Values from experiment

| compound | unit cell volume, lab-measured |
|---|---|
| C6H5O3NSF4 (P21/c, 80 atoms per cell, 293 K, diffraction) | 942.5 Å³, or 11.78 Å³ per atom |
| LuC2 (CaC2 type, I4/mmm, Z = 2, 297 K, neutron diffraction) | 75.71 Å³, or 12.62 Å³ per atom |
| Cs3Cu5O4 (P21/c, Z = 4, diffraction) | 1106 Å³, or 23.04 Å³ per atom |
| Ni20Fe3B6 (Cr23C6 type (tau), Fm-3m, 116 atoms per cell, metastable) | 1158 Å³, or 9.98 Å³ per atom |
| LaOs4Sb12 (Im-3, Z = 2, X-ray diffraction) | 805.1 Å³, or 23.68 Å³ per atom |
| SnTe (Fm-3m, 8 atoms per cell) | 252.2 Å³, or 31.52 Å³ per atom |
| Na2ZrMo3O12 (C2/c, 72 atoms per cell, diffraction) | 906.9 Å³, or 12.60 Å³ per atom |
| NaH5C6SCl2O4 (P21/c, 76 atoms per cell, 100 K, diffraction) | 968.6 Å³, or 12.75 Å³ per atom |
| K2MgCr2H4O10 (P-1, 19 atoms per cell, diffraction) | 236 Å³, or 12.42 Å³ per atom |
| NaH4ClO2 (P21/c, Z = 4, diffraction) | 379.3 Å³, or 11.85 Å³ per atom |
| SnO (romarchite, P4/nmm, Z = 2) | 69.38 Å³, or 17.34 Å³ per atom |
| Mn3C (Pnma, Z = 4, experimental cell quoted in Table S5) | 155.8 Å³, or 9.74 Å³ per atom |
| K3SiF7 (K3SiF7 type, P4/mbm, Z = 2) | 333.3 Å³, or 15.15 Å³ per atom |
| Er3Ru4Ge13 (Pr3Rh4Sn13 type, Pm-3n, 40 atoms per cell) | 714.8 Å³, or 17.87 Å³ per atom |
| AlI3 (P21/c, Z = 4, diffraction) | 658.7 Å³, or 41.17 Å³ per atom |
| HoMg (CsCl type, Pm-3m, Z = 1) | 53.2 Å³, or 26.60 Å³ per atom |